crystal & space group & case & functional & remark & result & experiment \\
\hline
KAuThSe3 & Cmcm & - & r2SCAN+rVV10 & - & E_hull 7 meV per atom; crystal binding energy relative to isolated atoms 4.65 eV per atom; crystallographic density D_x 7.03 g/cm³; formation energy E_f calculated with spin–orbit coupling (SOC) -1.452 eV per atom & - \\
WMnFeAl & F-43m & - & AM05+SOC & - & N(E) within ~0.2 eV of E_F 0.266 states/eV per atom & - \\
Ti3MoIr2 & P4/mmm & - & r²SCAN & - & optical dielectric constant (real part, 633 nm) -4.2; ε_2 at 633 nm 32 & - \\
SrCaSi & Pnma & calcium interstitial, under the most favorable growth conditions for the defect & r2SCAN with HSE06 band edges & - & defect formation energy at the valence band maximum (q = +2) 0.97 eV; defect formation energy at the valence band maximum (q = +1) 1.80 eV; defect formation energy at the valence band maximum (q = 0) 2.65 eV & - \\
Ca2PdGe3 & Fmmm & - & r²SCAN & - & formation enthalpy -0.7 eV per atom & - \\
m-ZrO2 & - & substitutional yttrium impurity at the zirconium site adjacent to a substitutional silicon impurity at the zirconium site & HSE & - & E_b (Fermi energy at mid-gap, energy released on pairing) 0.45 eV; E_b (neutral defects, energy released on pairing) 0.80 eV & - \\
RbBa2VF8 & P2/m & - & r2SCAN+U & - & distance between the nearest vanadium and fluorine atoms 1.93 angstrom; distance between the nearest barium and fluorine atoms 2.55 angstrom; distance between the nearest rubidium and fluorine atoms 2.71 angstrom & - \\
hexagonal InGaO3 & P63/mmc & +2.25% shear strain between [11-20] and [0001] & GW (G₀W₀@r2SCAN) & - & calculated smallest direct gap 3.566 eV & unstrained InGaO3 (β-Ga2O3 type, C2/m): band gap 3.3 eV (approximate) \\
V2Ir3Zn & P4/mmm & neutral Zn-on-V antisite, 24-atom cell, from the pure elements & HSE & doubtful: it includes the strain energy of another functional's geometry & energy of formation 0.4 eV & - \\
Rb2CaNpO4 & P2/m & - & r2SCAN+U & - & E_hull 0.0 meV per atom; crystallographic density D_x 6.03 g/cm³ & - \\
SrCa2CrF8 & Pmmm & - & r2SCAN+U shifted to the HSE06 gap & - & static refractive index n(0) 1.47; electronic part of the relative permittivity (ε_el) 2.17; refractive index at 589 nm 1.48; Δn (long-wavelength limit) 0.024; birefringence at a wavelength of 589 nm 0.025; Abbe number (ν_d) 100 & - \\
Ni2W(CN)8 & I4/mcm & electrons & r2SCAN with spin–orbit coupling & The undoped crystal's own electrons and holes change the coefficient by 10 μV/K or more up to 10¹⁸ per cm³ at 900 K, and the second set's often at heavier doping and lower temperature too. Those values hang on the gap, and on giving electrons and holes the same relaxation time. r2SCAN usually makes a gap too narrow & Seebeck coefficient (1e+18 cm⁻³ doping, 600 K) -688 μV K⁻¹; Seebeck coefficient (1e+19 cm⁻³ doping, 600 K) -490 μV K⁻¹; Seebeck coefficient (1e+20 cm⁻³ doping, 600 K) -293 μV K⁻¹; Seebeck coefficient (1e+21 cm⁻³ doping, 600 K) -109 μV K⁻¹ & - \\
Mg2NiGa3 & Pmm2 & at the lattice parameters of Mg2PdGa3 & GGA-PBEsol & - & N(E) within ~0.2 eV of E_F 0.374 states/eV per atom & - \\
Nb2Mo & I4/mmm & - & optB88-vdW & - & N(E) within ~0.2 eV of E_F 0.881 states/eV per atom; avg. Fermi velocity v_F 5.432 10⁵ m/s & - \\
Co2Al9 & P21/c & dilute Si solute & r²SCAN & it replaces Al & heat of solution ΔH_sol at the solubility limit 0.21 eV; solute-induced volume change -3.0 Å³ per solute atom & - \\
γ-Ca2SiO4 & - & (010) slab & r²SCAN & - & surface energy per unit area 1.2 J/m^2 & - \\
Y3In3HfSe8 & R-3m & - & r2SCAN+rVV10 & - & distance between the nearest hafnium and selenium atoms 2.70 angstrom; distance between the nearest yttrium and selenium atoms 2.84 angstrom; distance between the nearest indium and selenium atoms 3.21 angstrom & - \\
KTlSe3 & Cmc21 & - & r²SCAN & the crystal is unstable & reaction energy for release of solid selenium -0.08 eV per Se atom & - \\
Cs3In5Ga4 & I-4m2 & - & r²SCAN & - & mean atomic volume 31 A^3/atom & - \\
Ga3PAs2 & I-4m2 & biaxial ε_∥ = -1.2%, (001) plane & PET-MAD-S 1.6+D3(BJ) (machine-learned potential) & - & mean phonon thermal conductivity κ_ph at a temperature of 300 K 33.59 W/(m·K); lattice contribution to the thermal conductivity normal to the c axis at 300 K 36.09 W/(m·K); mean κ_lat of the monoisotopic crystal at T = 300 K 34.28 W/(m·K) & - \\
Ta3W5 & Im-3m & - & PET-MAD-S 1.6 (machine-learned potential) & - & formation enthalpy -0.1 eV per atom & - \\
Ca3VN3 & Cmcm & hydrogen interstitial & r2SCAN with HSE06 band edges & - & E(+1/0) - E_VBM 0.93 eV; E_CBM - E(+1/0) 0.95 eV & - \\
SrCuSeF & P4/nmm & - & r2SCAN with spin–orbit coupling & - & bandgap (r2SCAN, SOC included) 1.71 eV & SrCuSeF (P4/nmm): optical gap 2.8 eV (at an unstated temperature, by optical transmission, on a film) \\
Ag8Si & I4/mmm & - & r²SCAN & - & absorption cross section per unit volume of a small sphere in water from 400 to 700 nm 25 μm²/μm³; absorption cross section per unit volume of a small sphere in water from 700 to 1350 nm 1.9 μm²/μm³ & - \\